According to r2SCAN+rVV10, NbSi in Pnma has an average DOS within approximately ±0.2 eV of the Fermi level of 0.512 states/eV per atom.

According to hybrid DFT (HSE06), Bi13O20 in I23, No. 197 has a largest sphere-integrated O moment magnitude of 0.20 μB.

At the r2SCAN with HSE06 band edges level, titanium on the calcium site in Ca2TiO4 in Pnma, No. 62 (position 4a, x/a = 0, y/b = 0, z/c = 0) (remark: further charges may be stable) shows a (+/2+) level relative to the valence band maximum of 3.02 eV, a (+/2+) level's depth below the conduction band minimum of 2.81 eV, a (0/+) level relative to the valence band maximum of 4.53 eV, a (0/+) level's depth below the conduction band minimum of 1.30 eV, a (-/0) level relative to the valence band maximum of 5.67 eV and a (-/0) level's depth below the conduction band minimum of 0.17 eV.

At the hybrid DFT (HSE06) level, K3GdV2O8 in P21/m, No. 11 shows a calculated band-gap energy of 5.23 eV.

At the r2SCAN+rVV10 level, NaPu2Cl6 in P42/mnm, No. 136 shows an abs(m_spin) on Pu (SOC) of 4.94 μB and a net μ_spin (SOC) of 10.72 μB per formula unit.

According to hybrid DFT (HSE06), Ru2NiAl2 in I4mm, No. 107 has an average DOS within approximately ±0.4 eV of the Fermi level of 0.633 states/eV per atom.

According to r2SCAN+rVV10, Sr2SeBr2F in Ibam, No. 72 has a current spin polarization of -6 %.

At the r2SCAN, with faces that PET-OMat relaxed and DFT didn't level, Dy4UC4 in C2/m, No. 12 shows a nanoparticle formation energy at a size of 5 nm, from slabs relaxed only with a machine-learned interatomic potential of -0.330 eV per atom.

In experiments on Co2MnGe (Fm-3m), the resistivity is 48 μΩ cm (L21 Heusler, 295 K, four-point contact). According to DFT-PBEsol, Co2MnGe in Fm-3m has a ρ(300 K) of 11.0 μΩ cm.

At the HSE06+D3(BJ) level, Bi3SbO4F4 in Cm (remark: doubtful) shows a harmonic mean of the directional hole effective masses of 3.690 m0.

According to DFT (r2SCAN), BaPdF5 in C2/c has a ⟨q_Bader⟩(Ba) of 1.77 e, a ⟨q_Bader⟩(Pd) of 1.55 e and a ⟨q_Bader⟩(F) of -0.66 e.

According to DFT (r2SCAN), Ti3GeCN in P-3m1, No. 164 has a main component V_zz of the EFG tensor at Ge of -20.5 ×10²¹ V/m², an electric field gradient asymmetry η at the germanium nucleus of 0.00, an abs(C_Q) for Ge of 97.2 MHz, a highest Ge NQR frequency of 16.2 MHz, a main component V_zz of the EFG tensor at C of 0.33 ×10²¹ V/m² and an electric field gradient asymmetry η at the carbon nucleus of 0.00.

According to HSE06 + SOC, conduction electrons in CaBi2HfO6 in R3, No. 146 has a maximum power factor divided by relaxation time at 300 K of 10 ×10¹⁰ W/(m K² s), a maximum power factor divided by relaxation time at 600 K of 20 ×10¹⁰ W/(m K² s) and a maximum power factor divided by relaxation time at 900 K of 25 ×10¹⁰ W/(m K² s).

According to r2SCAN+rVV10 with HSE06 band edges, the As2Se3(010) [P21/c]/K2Pt(110) [Fm-3m] heterojunction has a barrier height for holes going from As2Se3 to K2Pt of 0.32 eV and a barrier height for electrons going from K2Pt to As2Se3 of 0.46 eV.

At the r2SCAN+rVV10 level, Tl2RhBr6 in Fm-3m shows a Fermi-level density of states of 0.77 per eV per atom.

At the r2SCAN+rVV10 level, TbOI in P4/nmm, No. 129 shows an atomic volume of 23.6 A^3/atom.